Computed values

Within r²SCAN with the coupling to phonons, Ti6O [P-31c] is found to have a Sommerfeld coefficient γ (r2SCAN, SOC-corrected where applicable) of 13.64 mJ/(mol K²).
Within r2SCAN, Fe$_3$Sc$_2$Si [P6$_3$/mmc] is found to have a crystal density of 5.45 g/cm3, an energy relative to competing phases of -46 meV atom⁻¹, a cohesion energy of 4.89 eV per atom and a density of states at the Fermi level of 0.20 per eV per atom.
the Ta(110)/orthorhombic perovskite BaTiO$_3$(010) interface was studied in r²SCAN+rVV10, where its d$_{min}$ (film–substrate) equals 2.08 Å and its interface dipole potential step ΔV equals 1.38 eV.
Mg2ZnTe3 [Cc] was studied in r²SCAN+rVV10, where its a-axis lattice thermal conductivity at 300 K (r2SCAN, phonon BTE) equals 10.41 W/m·K, its lattice contribution to the thermal conductivity along b at 300 K (Boltzmann transport, r2SCAN meta-GGA) equals 9.39 W/m·K, its lattice thermal conductivity along [001] at 300 K obtained by solving the BTE with r2SCAN force constants equals 10.42 W/m·K, its κ-weighted median phonon MFP (r2SCAN, BTE, 300 K) equals 250.5 nm, its Tr(κ$_L$)/3 of the isotopically pure material at 300 K (BTE, r2SCAN functional) equals 10.26 W/m·K and its τ$_{4ph}$⁻¹/τ$_{tot}$⁻¹ for heat-carrying modes (r2SCAN-BTE, T = 300 K) equals 17.9 %.
ordered Ga$_{0.4}$Al$_{0.6}$P [R3m] (under 4 GPa) was studied in HSE06, where its theoretical band gap E$_g$ equals 2.1 eV.
Br$_{Se}$ in GeAsSe [C2/m] (under the most favorable growth conditions for the defect) was studied in r²SCAN+rVV10 with HSE06 band edges (remark: further charges may be stable), where its defect formation enthalpy with the Fermi energy at midgap equals 1.24 eV.
Within LDA, ordered Zn$_{0.25}$Hg$_{0.75}$Te [R3m] (remark: doubtful: it includes the strain energy of another functional's geometry) is found to have an E$_f$ of -0.2 eV per atom.
niobium [Fddd] was studied in GFN1-xTB (tight binding), where its volume equals 20 Å3/atom. In experiments on Nb (Im-3m), the volume is 18.56 Å³/atom (diffraction).
Within r²SCAN+rVV10, Al$_2$SiTe [I$\bar{4}$2d] (absolute temperature 600 K) is found to have a 50% thermal conductivity accumulation frequency of 45 cm⁻¹ and a 90% thermal conductivity accumulation frequency of 94 cm⁻¹.
Al$_2$PtMo [P4/mmm] ((001) in-plane biaxial strain of -2%) was studied in r2SCAN, where its a-axis lattice constant equals 4.084 Å, its c-axis length equals 3.481 Å, its crystal density equals 9.870 g/cm3, its mean nearest-neighbour (NN) spacing equals 2.683 Å, its distance from platinum to the closest atom in its first coordination shell equals 2.683 Å and its maximum first-shell bond length around platinum equals 3.481 Å.
cobalt(III) phosphate [C222$_1$] was studied in r²SCAN+U, where its heat capacity per unit mass at constant volume and 298 K equals 0.640 J/g·K.
Within CAM-B3LYP, sphalerite zinc telluride (+1.5% uniaxial deformation along [111]) is found to have a theoretical minimum direct energy gap of 4.642 eV. Measurements on unstrained ZnTe (F-43m) find a band gap of 2.39 eV (2 K).
Within CAM-B3LYP, Ga$_3$InNP$_2$As [Pmm2] is found to have a theoretical minimum direct energy gap of 3.222 eV.
brownmillerite GaMnSr$_2$O$_5$ was studied in r²SCAN+U, where its Sr root mean square displacement (1D RMSD) at 0 K equals 0.039 Å, its Mn root mean square displacement (1D RMSD) at 0 K equals 0.040 Å, its Ga root mean square displacement (1D RMSD) at 0 K equals 0.038 Å and its O root mean square displacement (1D RMSD) at 0 K equals 0.058 Å.
Within r2SCAN, Pt$_5$MnSb [P4/mmm] is found to have a ratio of absorption cross-section to particle volume for a small sphere suspended in water at wavelengths of 400 to 700 nm of 12 μm²/μm³ and a ratio of absorption cross-section to particle volume for a small sphere suspended in water at wavelengths of 700 to 1350 nm of 3.5 μm²/μm³.
Within HSE06, Cu$_2$SrO$_3$ [Pmmn] (-0.5% uniaxial deformation along [001]) is found to have a density of electronic states g(E) within roughly 0.4 eV on either side of the Fermi level of 0.232 states/eV per atom, a strain energy of 0.120 meV atom⁻¹ and a uniaxial normal stress (compression negative) of -0.518 GPa.